Simulation summary

crystal  space group  system  theory  remark  result  experimental value
Y₂MgIrO₆  P2₁/c, no. 14  -  HSE06  -  calculated Eg (direct) 1.54 eV  -
NiCO₃  R3̄c, no. 167  -  r2SCAN  -  calculated Eg (direct) 3.08 eV  -
Li₂V(PO₄)F₂  Pnma, no. 62  -  HSE06  -  calculated Eg (direct) 3.45 eV; density 3.14 g cm⁻³; decomposition energy ΔEd (compound minus competing phases) 15 meV atom⁻¹  -
PbSeBr6  R-3  -  HSE06  -  calculated Eg (direct) 1.91 eV; calculated electronic band gap Eg with SOC included 1.50 eV; calculated SOC-corrected minimum direct gap 1.50 eV  -
MgMnWO₆  P4₂nm, no. 102  -  HSE06  -  calculated Eg (direct) 2.33 eV; calculated electronic band gap Eg with SOC included 2.33 eV  -
Sr₂CeThN₄  P2/m, no. 10  -  HSE06  -  calculated Eg (direct) 1.81 eV; calculated electronic band gap Eg with SOC included 1.52 eV; calculated SOC-corrected minimum direct gap 1.52 eV  -
Tb₄N₂Se₃  C2/m, no. 12  -  HSE06  4f levels left out  calculated Eg (direct) 2.23 eV  -
Cs₂SnI₆  Fm3̄m, no. 225  -  HSE06  -  calculated Eg (direct) 0.77 eV; calculated electronic band gap Eg with SOC included 0.63 eV; calculated SOC-corrected minimum direct gap 0.63 eV  -
CdAs₂O₆  P3̄1m, no. 162  -  HSE06  -  calculated Eg (direct) 4.64 eV  -
monoclinic CuF2  P21/c  -  PBE0  -  calculated Eg (direct) 5.71 eV  -
CuCrP2Se6  P21/c  -  HSE06  -  calculated Eg (direct) 1.96 eV  -
cubic Ba₂BiTaO₆  Fm3̄m, no. 225  -  HSE06  -  calculated Eg (direct) 3.72 eV; calculated electronic band gap Eg with SOC included 2.98 eV; calculated SOC-corrected minimum direct gap 2.98 eV  Ba2BiTaO6 (R-3): band gap = 3.2 eV (film, 40 nm, optical absorption)
CsIO3  R3m  on the r2SCAN structure  PBE0  -  calculated Eg (direct) 5.03 eV  band gap = 4.2 eV (powder)
LiAg₃Pd₃O₈  C2/m, no. 12  -  HSE06  -  calculated Eg (direct) 1.42 eV; calculated electronic band gap Eg with SOC included 1.21 eV; calculated SOC-corrected minimum direct gap 1.42 eV  -
CaLaB₅O₁₀  P2₁/c, no. 14  -  r2SCAN  -  calculated Eg (direct) 5.22 eV  -
rucklidgeite (PbBi₂Te₄)  -  -  HSE06  -  calculated Eg (direct) 0.78 eV  -
RbTlV₂O₆  C2/c, no. 15  -  r2SCAN  -  calculated Eg (direct) 3.12 eV; calculated electronic band gap Eg with SOC included 3.08 eV  -
CaCo₂Cl₆  C2/m, no. 12  -  HSE06  -  calculated Eg (direct) 4.49 eV  -
Mg₃As₂  I4₁/acd, no. 142  -  HSE06  -  calculated Eg (direct) 1.93 eV  Mg3As2 (cubic, Ia-3): band gap = 2.6 eV
Tl₂VBr₂Cl₄  Immm, no. 71  -  HSE06  -  calculated Eg (direct) 1.89 eV; calculated electronic band gap Eg with SOC included 1.61 eV  -
CaC2O4  Pmna  -  HSE06  -  calculated Eg (direct) 5.00 eV; calculated electronic band gap Eg with SOC included 4.93 eV  -
SrMnOSe  P2₁/m, no. 11  -  HSE06  -  calculated Eg (direct) 2.97 eV  -
Tl₂ZrI₅Cl  I4mm, no. 107  -  HSE06  -  calculated Eg (direct) 2.17 eV; calculated electronic band gap Eg with SOC included 1.92 eV; calculated SOC-corrected minimum direct gap 1.92 eV  -
Tl3VS4  I-43m  on the r2SCAN+rVV10 structure  PBE0  -  calculated Eg (direct) 3.43 eV  band gap = 1.76 eV (cubic, photoconductivity)
Mg₃VS₄  Pm3̄m, no. 221  -  HSE06  -  calculated Eg (direct) 3.45 eV  -
CsFeGaF₆  Imma, no. 74  -  HSE06  -  calculated Eg (direct) 3.47 eV  -
K3Zr(SO4)F5·H2O  P21/c  -  HSE06  -  calculated Eg (direct) 7.30 eV; calculated electronic band gap Eg with SOC included 7.29 eV  -
TaOBrCl2  C2/m  -  HSE06  -  calculated Eg (direct) 3.79 eV; calculated electronic band gap Eg with SOC included 3.70 eV; calculated SOC-corrected minimum direct gap 3.70 eV  -
N₂S₃O  Cc, no. 9  -  HSE06  -  calculated Eg (direct) 3.15 eV; calculated electronic band gap Eg with SOC included 3.04 eV  -
HfZrSe4  C2/m  -  r2SCAN+rVV10  -  calculated Eg (direct) 0.73 eV; calculated electronic band gap Eg with SOC included 0.43 eV  -
B₂CS  I4̄2d, no. 122  -  GW (G0W0 from r2SCAN)  -  calculated Eg (direct) 2.50 eV; VBM quasiparticle weight Z 0.81; spectral weight of the quasiparticle peak at the CBM 0.83  -
Sr₂Te₇O₁₆  P1, no. 1  -  HSE06  -  calculated Eg (direct) 4.26 eV; calculated electronic band gap Eg with SOC included 4.01 eV  -